CuGaICl3 (P1) was studied in HSE06, where its theoretical band-gap energy equals 3.64 eV.
beta-gallium(II) sulfide (#194) was studied in HSE06+D3, where its theoretical band-gap energy equals 2.55 eV. In the lab, GaS (P63/mmc) shows a band gap of 2.55 eV (derivative of transmittance and reflectance spectra).
Al1 Ga1 In1 Sb3 (#25) was studied in PBEsol, where its theoretical band-gap energy equals 0.20 eV.
Within HSE06, the As1 Mg1 P1 Sn1 (010) surface (#9) (slab thickness = 8.5 Å) is found to have a theoretical band-gap energy of 1.71 eV.
Within GLLB-SC, Ag1 Au1 Cl6 (#149) (pressure: 1.5 GPa) is found to have a theoretical band-gap energy of 0.81 eV.
Within HSE06, Na2Mg(SeO4)2·2H2O (P-1) is found to have a theoretical band-gap energy of 5.91 eV.
silver diphosphide (AgP₂) (#14) was studied in DSH, where its theoretical band-gap energy equals 1.21 eV.
Within HSE06, KDP-type ammonium dihydrogen arsenate is found to have a theoretical band-gap energy of 6.33 eV.
Within HSE06, C1 N2 O2 Pu2 (#164) is found to have a theoretical band-gap energy of 2.94 eV.
Within r2SCANh, Y7GaNb8O32 (P1) is found to have a theoretical band-gap energy of 4.72 eV.
Within DSH, beta-CuCNS (#160) (-0.8% axial strain in the [11-20] direction) is found to have a theoretical band-gap energy of 4.68 eV. In experiments on unstrained CuCNS (beta, hexagonal (rhombohedral), R3m), the band gap is 3.6 eV (powder, UV-visible absorption).
Ca2 O6 Si1 Ti1 (#14) was studied in r²SCAN, where its theoretical band-gap energy equals 3.21 eV.
Within HSE06, thulium titanate (Tm₂Ti₂O₇) (#227) (remark: 4f levels left out) is found to have a theoretical band-gap energy of 4.41 eV.
F8 Hf1 Pd2 (#12) was studied in HSE06, where its theoretical band-gap energy equals 3.97 eV.
Within HSE06, Fe2 P3 Se1 (#6) is found to have a theoretical band-gap energy of 0.00 eV.
Ni3 Rh1 Si4 Y2 (#115) was studied in r²SCAN, where its theoretical band-gap energy equals 0.00 eV.